First-principles data

According to QSGW, Ba2BiNbO6 (C2/m) has a calculated bandgap energy of 3.8 eV. Measurements on Ba2BiNbO6 (double perovskite, R-3) find a band gap of 2.8 eV (film, 300 K, UV-vis-NIR absorption). According to SCAN+rVV10, Mg6Se4TeS (Cm) has a calculated bandgap energy of 2.5 eV. According to rev-vdW-DF2, a (10-11) slab of La-Pd-Zn compound La2Pd6Zn (P-3m1) (7.6 Å film) has a calculated bandgap energy of 0.0 eV. At the AM05 level, the lanthanum scandium arsenide LaSc3As4 (Cmmm) shows a calculated bandgap energy of 0.0 eV. According to r²SCAN+rVV10, PrAsS (Pnma) (remark: 4f levels left out) has a calculated bandgap energy of 0.0 eV. According to r2SCAN, KCuS2O8 (C2/m) has a calculated bandgap energy of 0.7 eV. According to HSE06, the Ca-Sn compound CaSn2 (P2_1/m) has a calculated bandgap energy of 0.0 eV. At the WC level, the La-Cu-Ga compound LaCu2Ga2 (I4/mmm) shows a calculated bandgap energy of 0.0 eV. At the HSE06 level, BaRb2P4O12 (I-4) shows a calculated bandgap energy of 7.4 eV. According to HSE06, Ag2MnTi2S6 (P-31m) has a calculated bandgap energy of 1.0 eV. At the r2SCAN level, strontium germanate (Pm-3m) shows a calculated bandgap energy of 1.0 eV. Measurements on it find a band gap of 2.7 eV (cubic perovskite). At the r2SCAN level, Ti3V3Sn2 (Pmm2) shows a calculated bandgap energy of 0.0 eV. According to HSE06, magnesium tetraboride (Pnma) has a calculated bandgap energy of 0.7 eV. According to r2SCAN, Cu4AuIn (F-43m) has a calculated bandgap energy of 0.0 eV. According to HSE06, Ca2Ga2SiO6(OH)2 (I-42m) has a calculated bandgap energy of 5.6 eV. At the HSE06 level, LiAcOI2 (P4/nmm) shows a calculated bandgap energy of 4.2 eV.